{"compound": "Sn2SrI6", "space_group": "C2/m, no. 12", "method": "hybrid DFT (HSE06)", "theoretical energy band gap [eV]": 2.83}
{"compound": "W8Al15PdO48", "space_group": "C2, no. 5", "method": "hybrid DFT (HSE06)", "theoretical energy band gap [eV]": 1.90}
{"compound": "GeS2 (germanium disulphide)", "space_group": "P63mc, no. 186", "measured": "GeS2 (amorphous): optical gap = 3.15 eV", "method": "optB86b-vdW", "theoretical energy band gap [eV]": 0.41}
{"compound": "Zn2CdMgS4", "space_group": "I-42m, no. 121", "method": "CAM-B3LYP", "theoretical energy band gap [eV]": 5.89}
{"compound": "AuSbS2", "space_group": "C2/c, no. 15", "method": "hybrid DFT (HSE06)", "theoretical energy band gap [eV]": 1.72}
{"compound": "ScVFe2", "space_group": "P4/mmm", "system": "(110) surface, 10.3 Å film", "method": "vdW-DF3-opt2", "theoretical energy band gap [eV]": 0.00}
{"compound": "NiFe2Ti", "space_group": "P4/mmm, no. 123", "method": "hybrid DFT (HSE06)", "theoretical energy band gap [eV]": 0.00}
{"compound": "In6MnCl8", "space_group": "R-3, no. 148", "method": "hybrid DFT (HSE06)", "theoretical energy band gap [eV]": 3.12}
{"compound": "TlNa3As2", "space_group": "Ibam, no. 72", "method": "hybrid DFT (HSE06)", "theoretical energy band gap [eV]": 1.58}
{"compound": "MoO5Te", "space_group": "Cc, no. 9", "method": "hybrid DFT (HSE06)", "theoretical energy band gap [eV]": 3.23}
{"compound": "C13H21Cl2FN2Pd", "space_group": "P-1, no. 2", "method": "hybrid DFT (HSE06)", "theoretical energy band gap [eV]": 4.56}
{"compound": "CuFr4Sb2Cl12", "space_group": "C2/m, no. 12", "method": "r²SCAN+rVV10", "theoretical energy band gap [eV]": 0.00}
{"compound": "InGaAs2", "space_group": "Cm", "system": "-0.75% biaxial strain in the (001) plane", "measured": "unstrained Ga0.5In0.5As (alloy, F-43m): band gap = 0.81 eV", "method": "DFT (r2SCAN)", "theoretical energy band gap [eV]": 0.34}
{"compound": "Fe9Ga7O24", "space_group": "P1", "method": "r²SCAN+U", "theoretical energy band gap [eV]": 2.36}
{"compound": "CrCa3O4", "space_group": "Pmmm, no. 47", "method": "hybrid DFT (HSE06)", "theoretical energy band gap [eV]": 2.52}
{"compound": "AlWO4", "space_group": "Cmmm", "method": "r²SCAN+U", "theoretical energy band gap [eV]": 2.06}
{"compound": "In2LuS4", "space_group": "Imma, no. 74", "method": "SG4", "theoretical energy band gap [eV]": 0.00}
{"compound": "GaAl2Ag3Au3Y3", "space_group": "Imm2, no. 44", "method": "DFT (r2SCAN)", "theoretical energy band gap [eV]": 0.00}
{"compound": "scheelite-type CaMoO4", "space_group": "I41/a", "system": "-1% biaxial strain in the (001) plane", "measured": "unstrained CaMoO4 (tetragonal scheelite, I41/a): band gap = 3.79 eV (powder, UV-vis diffuse reflectance)", "method": "HSE06@PBE", "theoretical energy band gap [eV]": 5.22}
{"compound": "C13H20Br2N4Ni", "space_group": "P-1, no. 2", "method": "hybrid DFT (HSE06)", "theoretical energy band gap [eV]": 3.53}
{"compound": "Zr4NiPd", "space_group": "P4/mcc", "method": "DFT (r2SCAN)", "theoretical energy band gap [eV]": 0.00}
{"compound": "PbIrCsH6", "space_group": "P3m1, no. 156", "method": "DFT (r2SCAN)", "theoretical energy band gap [eV]": 2.36}
{"compound": "Bi4PaHoSr2", "space_group": "P2/m, no. 10", "method": "hybrid DFT (HSE06)", "remark": "4f levels left out", "theoretical energy band gap [eV]": 0.42}
{"compound": "(Ta0.875Nb0.125)2O5", "space_group": "C2/c, no. 15", "system": "random mixed crystal", "method": "hybrid DFT (HSE06)", "theoretical energy band gap [eV]": 4.52}
{"compound": "PdRb2Se2", "space_group": "Immm, no. 71", "method": "DFT (r2SCAN)", "theoretical energy band gap [eV]": 1.10}
{"compound": "SrPtSb2", "space_group": "Cmcm", "method": "r²SCAN+rVV10", "theoretical energy band gap [eV]": 0.00}
{"compound": "InZnGe", "space_group": "P4/nmm, no. 129", "method": "DFT (r2SCAN)", "theoretical energy band gap [eV]": 0.00}
{"compound": "BeY6I12", "space_group": "P-1, no. 2", "method": "hybrid DFT (HSE06)", "theoretical energy band gap [eV]": 0.68}
{"compound": "C4H14Cl2CoN2O6", "space_group": "P21/c", "method": "DFT (r2SCAN)", "theoretical energy band gap [eV]": 1.82}
{"compound": "C12H32N2O9", "space_group": "C2, no. 5", "method": "rVV10", "theoretical energy band gap [eV]": 4.37}
{"compound": "UAgTl2S4", "space_group": "P2/m, no. 10", "method": "r²SCAN+rVV10", "theoretical energy band gap [eV]": 0.05}
{"compound": "BiSr4AsO", "space_group": "I4mm, no. 107", "method": "GW (G0W0 from r²SCAN)", "theoretical energy band gap [eV]": 2.15}